First-principles data

BEEF-vdW run on α-strontium uranate finished: formation energy = -3.23 eV per atom; vs expt.: formation enthalpy -1989.6 kJ/mol (α, 298.15 K, solution calorimetry)
HSE06@PBE run on AlB2N2P [I-4m2], -2.4% uniaxial strain along [100] finished: computed smallest direct gap = 1.907 eV
r2SCAN+rVV10 run on manganese germanium diphosphide [#122] finished: formation energy = -0.26 eV per atom
DFT (r2SCAN) run on AgScP2S6 [#163] finished: shear modulus = 12 GPa, Young's modulus = 30 GPa
DFT (r2SCAN) run on K3PtH6 [#164] finished: volume = 21.0 Å³ per atom
r2SCAN+rVV10 run on CsBiSb [#12] finished: energy above competing phases = 14 meV/atom
DFT (r2SCAN) run on LiCr5Se8 [#12] finished: largest atomic moment = 3.31 μB, magnetisation = 0.62 T, size of the spin polarisation at Fermi level = 90 %, lead of parallel spins over the best other order = 37 meV per magnetic atom
DFT (r2SCAN) run on ordered Cs0.5Na0.5F [#33] finished: density = 3.48 g/cm³, energy above competing phases = 100 meV/atom, cohesive energy = 3.68 eV/atom
DFT (PBE) run on L12 LaPd3, (001)-plane biaxial strain: -3.6%, cell clamped out of plane finished: mean Fermi velocity = 7.458 10⁵ m/s
rev-vdW-DF2 run on Na3AgS2 [#72] finished: volume = 23.1 Å³ per atom; vs expt.: volume 23.06 Å³/atom (diffraction)
DFT (r2SCAN) run on beta-cristobalite silicon dioxide [#122], -4.5% equibiaxial strain in (110) finished: lattice constant a = 4.870 Å, lattice constant c = 6.995 Å, density = 2.409 g/cm³, mean distance to the nearest neighbour = 1.611 Å, shortest distance from O to its first shell of neighbours = 1.611 Å, longest distance from O to its first shell of neighbours = 1.612 Å; vs expt.: unstrained SiO2 (amorphous, fused quartz fiber): density 2.2 g/cm³; unstrained SiO2 (β-cristobalite, I-42d): a = 5.07, c = 7.17 Å
hybrid DFT (HSE06) run on PtO2 [Fd-3m] finished: magnetic moment = 0.00 μB per atom
hybrid DFT (HSE06) run on Ir3TeIBr6 [#160] finished: computed least direct gap = 2.09 eV
SCAN run on sodium antimonite [#15] finished: computed smallest direct gap = 1.701 eV
DFT (PBEsol) run on hexagonal titanium diboride finished: resistivity from phonons at 300 K (in the basal plane) = 6.019 μΩ cm, resistivity from phonons at 300 K (along c) = 7.555 μΩ cm, electron-phonon coupling constant λ = 0.114, electrons' mean free path at 300 K = 41.20 nm; vs expt.: resistivity 6.6 μΩ cm (single crystal, 298 K, four-point ac impedance), resistivity 6.5 μΩ cm (single crystal, along c, 293 K)
phonons alone in PBEsol, at 300 K run on rock-salt thorium monosulfide finished: mean free path of electrons at 300 K = 15.6 nm
PBE+D3(BJ) run on ordered PtSe0.25S1.75 [#156], 2D slab, 1 ML finished: cleavage energy = 0.58 J/m²
DFT (r2SCAN) run on BaLa2Th2O8 [#166] finished: formation energy = -3.77 eV per atom
DFT (r2SCAN) run on dipotassium tungstate [#227] finished: density = 4.40 g/cm³, energy above competing phases = 31 meV/atom, cohesive energy = 5.35 eV/atom; vs expt.: K2WO4 (monoclinic, C2/m): density 4.208 g/cm³
DFT (PBE) run on Cs2ICl [P4/mmm] finished: bulk modulus = 17 GPa
RPBE run on Li2Fe4S7 [P1], compare: mixture finished: volume in RPBE = 21.74 Å³ per atom, formation energy in RPBE = -0.520 eV per atom, largest moment on an atom in RPBE = 3.16 μB
r2SCAN+rVV10 run on Y7Ru2Rh4Cl2 [#139] finished: spin polarisation of the current, negative for the minority spin = 0.0 %, root-mean-square Fermi velocity = 5.29 10⁵ m/s, lowest plasma frequency of any direction = 0.27 eV, resistivity times mean free path = 25.9 10⁻¹⁶ Ω m², resistivity times mean free path, along the best axis = 17.4 10⁻¹⁶ Ω m², highest plasma frequency of any direction = 4.05 eV
DFT (r2SCAN) run on Np2F9 [#89] finished: computed least direct gap = 0.52 eV
DFT (r2SCAN) run on ordered Zr0.25Ti0.75O2 [#10], +3% equibiaxial strain in (100) finished: computed band gap = 2.23 eV